Simulation summary

orthorhombic Ti$_{3}$P(021) surface [Pnma] / DFT-PBEsol / work function 3.7 eV
rhombohedral Sn$_{2}$TlKBr$_{6}$ [R3] / DFT-r2SCAN (remark: doubtful: it relaxed to a cell whose proportions differ from the given one's by over 8%) / longitudinal speed of sound in a polycrystal 1.560 km/s / transverse speed of sound in a polycrystal 0.718 km/s / elastic Debye temperature 71.24 K
tetragonal AlCu$_{3}$ [P4/mmm] / DFT-r2SCAN / colour CIELAB (L*) 87 / colour CIELAB (a*) 6 / colour CIELAB (b*) 25 / colour CIELAB (C*) 25
tetragonal TiYP [P4/nmm] / DFT-r2SCAN / site moments (Y) 0.18 μB
amorphous Si49Al21Ge15Zn15 oxide / r²SCAN+rVV10 (remark: a learned potential made the glass) / density 2.801 g/cm³ / Young's modulus 59.266 GPa / mean coordination of the cations 4.036 / mean bond length 1.727 Å / formation energy -2.625 eV/atom
monoclinic Ga$_{8}$AuAg$_{2}$ [C2/m] / DFT-r2SCAN / mean Bader basin volume (Ag) 20.0 Å³ / mean Bader basin volume (Au) 23.6 Å³ / mean Bader basin volume (Ga) 17.6 Å³
PtAg3 [Pm-3m] / DFT-r2SCAN / volume 17 Å³ per atom
CuMo2SbO8 [C2/c], for T = 300 K / DFT-r2SCAN / lattice thermal conductivity within one 100 nm grain (a) 1.3 W/(m K) / lattice thermal conductivity within one 100 nm grain (b) 1.6 W/(m K) / lattice thermal conductivity within one 100 nm grain (c) 2.2 W/(m K)
α-Al$_{2}$O$_{3}$ [R-3c], electrons / r²SCAN with spin–orbit coupling / Seebeck coefficient at 900 K (doping 1e+18 per cm³) -518 μV/K / Seebeck coefficient at 900 K (doping 1e+19 per cm³) -321 μV/K / Seebeck coefficient at 900 K (doping 1e+20 per cm³) -142 μV/K
rhombohedral CuPt$_{3}$ [R-3m] / AM05 / density of states within about 0.2 eV of the Fermi level 1.235 states/eV per atom / mean Fermi velocity 3.955 10⁵ m/s
Sr2HfTaO6 [Fm-3m] / DFT-r2SCAN / interband ε2 (3 eV) 0.22 / interband ε2 (5 eV) 0.17
tetragonal AmPaO$_{4}$ [P4/mmm] / r²SCAN shifted to the HSE06 gap / refractive index at long wavelengths 2.32 / electronic permittivity 5.38 / refractive index at 589 nm 2.45 / birefringence at long wavelengths 0.031 / birefringence at 589 nm 0.042 / onset of direct absorption at 1 per μm 2.77 eV
tetragonal VP$_{2}$H$_{8}$Br$_{6}$ [I4/m] / r²SCAN+rVV10 / site moments (V) 1.03 μB
orthorhombic ZrAgHoS$_{4}$ [Imma] / DFT-r2SCAN / electron effective mass 0.44 electron masses
Rb3As2Br9 [P-3m1] / r²SCAN+rVV10 / band centre from the valence band top (filled shells, Br 4p) -2.00 eV
trigonal Zn$_{2}$YBaGe$_{2}$ [P-3m1] / DFT-r2SCAN / volume 24 Å³ per atom
cubic SnAu$_{2}$Li [Fm-3m] / DFT-r2SCAN / volume 18 Å³ per atom
orthorhombic Nb$_{2}$CaNaO$_{6}$ [Pmn2$_{1}$] / r²SCAN, for the best-conducting or the mean polarisation / energy of the lowest plasmon for the best-conducting or the mean polarisation 1.69 eV
trigonal Al$_{2}$Ga$_{2}$ScLa [P-3m1] / DFT-r2SCAN / resistivity times mean free path along worst axis 17.4 ×10⁻¹⁶ Ω m²
triclinic Na$_{3}$VS$_{3}$O$_{12}$ [P-1] / r²SCAN+U / hole mass (along [111]) 4.8 m_e
CsCdBr3 [P63/mmc], Cd vacancy, in the growth that favours it most / r²SCAN+rVV10 with HSE06 band edges (remark: further charges may be stable) / formation energy with Fermi level in mid gap 1.21 eV
orthorhombic Pd$_{2}$Ni$_{5}$V [Pbam] / r²SCAN with spin–orbit coupling / orbital moments (spins along b, V) -0.006 μB / orbital moments (spins along c, V) -0.011 μB
HgZn3Se3Te [P3m1] / HISS / calculated band gap 0.7 eV
Ge$_{28}$Se$_{72}$ glass / r²SCAN+rVV10 (remark: a learned potential made the glass) / density 4.19 g/cm³
monoclinic YRb$_{2}$CsF$_{6}$ [C2/m] / DFT-r2SCAN / quadrupole coupling size (Rb) 12.1 MHz / highest NQR line (Rb) 6.79 MHz / field gradient Vzz (Y) -1.27 ×10²¹ V/m² / field gradient's asymmetry (Y) 0.70
rhombohedral VLiO$_{3}$ [R3c] / HSEsol / calculated least direct gap 4.21 eV / density 3.84 g/cm³ / energy above competing phases 35 meV/atom; vs experiment: VLiO3 (C2/c): band gap 3.1 eV (powder, 295 K, diffuse reflectance); VLiO3 (monoclinic, C2/c): density 3.0005 g/cm³
tetragonal NbFeO$_{4}$ [I-4m2] / r²SCAN+U shifted to the HSE06 gap / refractive index at long wavelengths 2.25 / electronic permittivity 5.08 / refractive index at 589 nm 2.36 / birefringence at long wavelengths 0.005 / birefringence at 589 nm 0.023 / Abbe number 16
tetragonal PtNa$_{2}$H$_{4}$ [I4/mmm], holes / r²SCAN with spin–orbit coupling / Seebeck coefficient at 300 K (doping 1e+18 per cm³) 734 μV/K / Seebeck coefficient at 300 K (doping 1e+19 per cm³) 535 μV/K / Seebeck coefficient at 300 K (doping 1e+20 per cm³) 337 μV/K / Seebeck coefficient at 300 K (doping 1e+21 per cm³) 142 μV/K
hexagonal Al$_{3}$Ca [P6$_{3}$/mmc] / DFT-r2SCAN / nearest neighbours (Al–Al) 2.72 Å / nearest neighbours (Ca–Al) 3.23 Å
trigonal Mo$_{3}$TiS$_{2}$Se$_{6}$ [P3m1] / DFT-HSE06 / density of states within about 0.4 eV of the Fermi level 0.065 states/eV per atom
orthorhombic CoBeSi$_{2}$O$_{6}$ [Ibam] / r²SCAN+U shifted to the HSE06 gap / refractive index at long wavelengths 1.58 / electronic permittivity 2.51 / refractive index at 589 nm 1.60 / birefringence at long wavelengths 0.038 / birefringence at 589 nm 0.040 / Abbe number 64
Hf2Ti3Si4 [P21/c] / DFT-r2SCAN / mean interband ε2 from 800 to 2500 nm 28